First-principles data

Ga$_5$AlCu$_2$La$_2$ (space group Amm2, #38) (uniaxial strain ε = +2.4% along [001]) was studied in r2SCAN, where its lattice constant a equals 6.020 Å, its lattice constant b equals 6.021 Å, its lattice constant c equals 10.64 Å, its density equals 6.721 g/cm³, its mean distance to the nearest neighbour equals 2.602 Å and its shortest distance from Al to its first shell of neighbours equals 2.451 Å. Mn$_2$V$_3$TaTi$_4$ (space group Amm2, #38) (uniaxial strain ε = +1% along [100]) was studied in r2SCAN, where its lattice constant a equals 4.388 Å, its lattice constant b equals 4.326 Å, its lattice constant c equals 15.34 Å, its density equals 7.245 g/cm³, its mean distance to the nearest neighbour equals 2.550 Å and its shortest distance from V to its first shell of neighbours equals 2.485 Å. In$_2$Ag$_2$SiSe$_6$ (space group Cc, #9) was studied in HSE06, where its lattice constant a equals 12.85 Å, its lattice constant b equals 7.595 Å and its lattice constant c equals 12.78 Å. As measured, it has a = 12.668, b = 7.457, c = 12.613 Å (on the paper's own axes). Sb substituting for Ta in TaCl4 (space group C2/m) (1 in 12) was studied in r²SCAN+D3(BJ), where its lattice constant a equals 11.83 Å, its lattice constant b equals 6.916 Å, its lattice constant c equals 8.231 Å, its mean distance from the doped site to its 6 nearest neighbours equals 2.633 Å and its change in volume per atom equals 2.272 %.